Simulation summary

Task: estimate the derived from AMSET without the carriers' screening of phonons (r²SCAN's bands fitted to HSE06's, with spin-orbit coupling), and from the phonons' Boltzmann equation (r²SCAN+rVV10) result for PSe2 (P2_1, No. 4).
Answer: peak p-type ZT at 600 K with the lattice thermal conductivity scaled from 300 K 0.657

Task: estimate the r²SCAN+rVV10 result for Zr2CuSb3 (P-4m2).
Answer: volume per atom 21.9 Å³/atom
Measurements on Zr2CuSb3 (P-4m2) find a volume of 22.51 Å³/atom (diffraction).

Q: What does r²SCAN give for AgAu2Sn6 (C2/m, No. 12)?
A: The orbital-resolved DOS at E_F for Ag 4d (eV⁻¹ per Ag atom) is 0.030, the orbital-resolved DOS at E_F for Au 5d (eV⁻¹ per Au atom) is 0.075, the orbital-resolved DOS at E_F for Sn 5s (eV⁻¹ per Sn atom) is 0.056 and the orbital-resolved DOS at E_F for Sn 5p (eV⁻¹ per Sn atom) is 0.31.

Q: What does r²SCAN give for NaLi3Zn4F12 (Im-3, No. 204)?
A: The zinc electric field gradient (EFG) asymmetry parameter is 0.00, the absolute value of the nuclear quadrupole coupling constant of zinc is 0.756 MHz, the highest ν_NQR(Zn) is 0.227 MHz, the principal EFG component V_zz at the F site is 7.31 ×10²¹ V/m² and the fluorine electric field gradient (EFG) asymmetry parameter is 0.44.

Task: estimate the r²SCAN result for Mg3WPt12 (P4/mmm, No. 123).
Answer: compression modulus 223 GPa

Q: What does r²SCAN+rVV10 give for Tl2Np2PuS6 (C2/m)?
A: The magnitude of the spin contribution to the neptunium magnetic moment in the presence of SOC is 3.19 μB and the magnitude of the spin contribution to the plutonium magnetic moment in the presence of SOC is 4.43 μB.

Q: What does r²SCAN give for Rh2PtZn3 (P-3m1, No. 164)?
A: The average QTAIM atomic volume of Rh is 16.1 Å³, the average QTAIM atomic volume of Pt is 18.4 Å³ and the average QTAIM atomic volume of Zn is 10.2 Å³.

Q: What does r²SCAN+U give for Sr2FeAs2O6 (C2/m)?
A: The second-order elastic constant C44 is 10.7 GPa, the second-order elastic constant C55 is 45.0 GPa, the second-order elastic constant C66 is 41.7 GPa, the second-order elastic constant C15 is 23.0 GPa, the second-order elastic constant C25 is -2.2 GPa and the second-order elastic constant C35 is -2.9 GPa.

Task: estimate the r²SCAN result for Hf8Zn2C3N3 (P-3m1, No. 164).
Answer: CIE 1976 lightness 76, CIELAB red-green coordinate a* 3, CIE 1976 b* coordinate 7 and C* value in CIELAB color space 7

Task: estimate the r²SCAN result for TmAu3(100) surface (Pmmn, No. 59) (TmAu3-terminated, with TmAu3 beneath).
Answer: work function Φ 4.19 eV

Task: estimate the PBEsol result for ScGaAl2N4 (Cmmm, No. 65).
Answer: lowest optical phonon frequency at Γ (imaginary shown as negative) 177.4 cm^-1

Task: estimate the r²SCAN+U result for La2CoPtO6 (P2_1/c, No. 14).
Answer: Bader partial charge averaged over La sites 2.16 e, Bader partial charge averaged over Co sites 1.42 e, Bader partial charge averaged over Pt sites 1.51 e and Bader partial charge averaged over O sites -1.21 e

Task: estimate the r²SCAN result for the 151Eu Mössbauer spectrum of Eu2ZnP2 (Cmc21).
Answer: average isomer shift relative to EuF3 -9.3 mm/s

Task: estimate the HSE06 result for the (11-20) surface of Ba2AuO2I (R-3m) (6.5 Å film).
Answer: calculated band gap 2.92 eV

Q: What does r²SCAN give for a complex of a substitutional S impurity at the As site and a substitutional In impurity at the Ga site in zinc-blende gallium arsenide (F-43m, No. 216)?
A: The E_bind for (In_Ga-S_As)⁺¹ from In_Ga⁰ + S_As⁺¹ (energy cost of separating the pair) is 0.15 eV.

Q: What does r²SCAN give for Ca2Tl2N (P-3m1)?
A: The density of states at the Fermi level is 0.30 per eV per atom.

Task: estimate the r²SCAN result for Mg8Rh2Zn (C2/m, No. 12).
Answer: orbital-resolved DOS at E_F for Rh 4d (eV⁻¹ per Rh atom) 0.24 and orbital-resolved DOS at E_F for Zn 3d (eV⁻¹ per Zn atom) 0.004

Task: estimate the HSE03 result for a (100) slab of iron(II) fluoride (FeF2) (C2/m, No. 12) (thickness t = 7.7 Å) (remark: not the ground state; doubtful).
Answer: surface electron affinity (EA) 4.38 eV

Task: estimate the r²SCAN result for Ta2O5 (C2/m).
Answer: r2SCAN E_g w/o SOC 3.69 eV
Measurements on Ta2O5 (phase not stated) find a band gap of 3.9 eV.

Q: What does r²SCAN+rVV10 give for YbNi4P2(001) surface (P4_2/mnm, No. 136) (thickness t = 3.5 Å)?
A: The electronic density of states near the Fermi level (within about 0.2 eV) is 1.605 states/eV per atom.

Task: estimate the HSE12 result for PdAuO2 (R-3m) (on the lattice of PdGaO2).
Answer: electronic density of states near the Fermi level (within about 0.2 eV) 0.642 states/eV per atom and ⟨v_F⟩ 3.807 10⁵ m/s

Q: What does r²SCAN+rVV10 give for Sc2Br3Cl (C2/m, No. 12)?
A: The formation energy from the elements is -1.89 eV/atom.

Task: estimate the r²SCAN result for Y6C2Te3S (C2/m, No. 12).
Answer: calculated band gap 0.00 eV

Task: estimate the HSE06 result for the (10-10) surface of Ca3As2 (P-3m1) (ending in half a plane of Ca over CaAs, from the bulk band edges).
Answer: surface electron affinity (EA) 1.57 eV

Task: estimate the HSE06 + SOC result for n-type conduction in Sr4SbAsO (I4mm, No. 107).
Answer: (S²σ/τ)_max at T = 300 K 2.6 ×10¹⁰ W/(m K² s), (S²σ/τ)_max at T = 600 K 6.9 ×10¹⁰ W/(m K² s) and (S²σ/τ)_max at T = 900 K 15 ×10¹⁰ W/(m K² s)

Q: What does the study of a defect (r²SCAN, against HSE06's band edges, with one trapped carrier's self-interaction removed) give for a substitutional Be impurity at the Al site in YAl2N3 (Cmc2_1, No. 36)?
A: The dopant formation energy at mid-gap is 1.57 eV.

Task: estimate the optB88-vdW result for a neutral missing Ga atom (4-fold site) in Ga2Al4N3As3 (P3m1, No. 156) (36-atom supercell, elemental reference states) (remark: doubtful: it includes the strain energy of another functional's geometry).
Answer: defect formation energy -0.50 eV

Q: What does r²SCAN give for monoclinic lanthanum borate(11-1) surface (O-terminated, with O and O beneath)?
A: The occupied surface-state level above the bulk VBM is 0.21 eV and the mean of the two principal surface stresses (tension positive) is 1.4 N/m.

Q: What does r²SCAN give for BiCu3S3 (P2_12_12_1, No. 19)?
A: The ε_elec from r2SCAN is 11.12.

Q: What does r²SCAN+rVV10 give for non-crystalline Si0.49Al0.26Ba0.25O1.62 (remark: a learned potential made the glass)?
A: The mass density is 3.45 g/cm3.

Q: What does MACE-MPA-0 (machine-learned potential) give for Ba2NbSnO6 (P4/mmm, No. 123)?
A: The compression modulus is 108 GPa.

Task: estimate the r²SCAN+rVV10 result for Cs2LiLuSb2 (Ibam).
Answer: second-order elastic constant C44 5.0 GPa, second-order elastic constant C55 13.3 GPa and second-order elastic constant C66 6.1 GPa